Task: estimate the rMS-RPBEl result for monoclinic monocalcium aluminate (CaAl$_{2}$O$_{4}$) (P2$_{1}$/m, No. 11).
Answer: mean atomic volume 10.7 Å³/atom
Measurements on CaAl2O4 (P21/c) find a volume of 12.73 Å³/atom (diffraction).

Q: What does DFT (r2SCAN) give for CaY2Te4 (P2/m)?
A: The phonon thermal conductivity κ$_{ph}$ in the direction where it is highest, from the Boltzmann equation with r2SCAN at 300 K is 4.18 W/mK.

Q: What does DFT (r2SCAN) give for CrRh9Pt2 (P4/mmm)?
A: The net spin moment is 0.05 Bohr magnetons per atom.

Q: What does DFT (r2SCAN) give for monoclinic ZnCd$_{2}$C$_{3}$N$_{6}$ (C2/m, No. 12) (-1% biaxial strain in the (010) plane)?
A: The lowest zone-center optical phonon frequency (negative if imaginary) is 84.98 1/cm, the average high-frequency dielectric constant is 4.273 and the polarization-averaged long-wavelength refractive index is 2.067.

Task: estimate the r2SCAN with HSE06 band edges result for a Se-on-S antisite defect in trigonal ordered MgSe$_{0.5}$S$_{0.5}$ (P3m1, No. 156) (in the growth that favours it most) (remark: Its formation energy is below zero at every Fermi level, so either the crystal takes up this defect in bulk, or a competing phase that would limit it isn't listed).
Answer: formation energy in the +2 charge state with the Fermi level at the valence band maximum 0.42 eV, formation energy in the +1 charge state with the Fermi level at the valence band maximum -0.44 eV and formation energy in the 0 charge state with the Fermi level at the valence band maximum -0.11 eV

Q: What does DFT (r2SCAN) give for monazite lanthanum orthophosphate (at 600 K)?
A: The ω at 50% κ$_{ph}$ accumulation is 63 1/cm and the ω at 90% κ$_{ph}$ accumulation is 308 1/cm.

Task: estimate the hybrid DFT (HSE06) result for Ba2RuRhGe2 (P-4m2) (-1% uniaxial strain along [100]).
Answer: lowest zone-center optical phonon frequency (negative if imaginary) 63.52 1/cm

Q: What does DFT (r2SCAN) give for orthorhombic Ti$_{4}$CoC$_{2}$ (Cmcm, No. 63)?
A: The calculated band gap is 0.00 eV.

Q: What does DFT (r2SCAN) give for triclinic CuScTi$_{9}$N$_{9}$ (P$\bar{1}$, No. 2)?
A: The formation enthalpy is -1.65 eV/atom.

Q: What does DFT (r2SCAN) give for YMg11Pt (C2/m)?
A: The imaginary part of the interband dielectric function at 0.5 eV is 104, the imaginary part of the interband dielectric function at 0.75 eV is 64, the imaginary part of the interband dielectric function at 1 eV is 42, the imaginary part of the interband dielectric function at 1.25 eV is 30, the imaginary part of the interband dielectric function at 1.5 eV is 27 and the imaginary part of the interband dielectric function at 2 eV is 18.

Task: estimate the r2SCAN+rVV10 result for NbBO4 (I41/amd).
Answer: formation enthalpy -2.86 eV/atom

Q: What does r2SCAN+rVV10 give for monoclinic SbN$_{2}$Se$_{2}$ (C2/m, No. 12)?
A: The real part of the relative permittivity at 633 nm is 7.8 and the ε″(633 nm) is 3.5.

Task: estimate the DFT (r2SCAN) result for monoclinic Ca$_{2}$PtZn (P2$_{1}$/m, No. 11).
Answer: width of the hyperbolic frequency range 0.00 eV and absorptive part ε$_{2}$ of the interband dielectric function averaged from 800 to 2500 nm 25

Task: estimate the DFT (r2SCAN) result for Nb2Ru3Ir3 (Pmmm).
Answer: calculated E$_{g}$^SOC 0.00 eV

Q: What does r2SCAN+rVV10 give for tetragonal AgCuZnSnSe$_{4}$ (I$\bar{4}$, No. 82) (at 300 K)?
A: The size of cubic forces relative to harmonic forces in per cent for classical thermal motion is 23, the percent 4-phonon contribution to τ⁻¹ of heat-carrying phonons is 29 and the percentage of lattice thermal conductivity from wave-like tunnelling is 6.

Q: What does DFT (r2SCAN) give for tetragonal YScZr$_{2}$Sb$_{2}$ (I4mm, No. 107)?
A: The volume magnetization μ$_{0M}$ is 0.053 T and the spin polarisation P(E$_{F}$) is -18 %.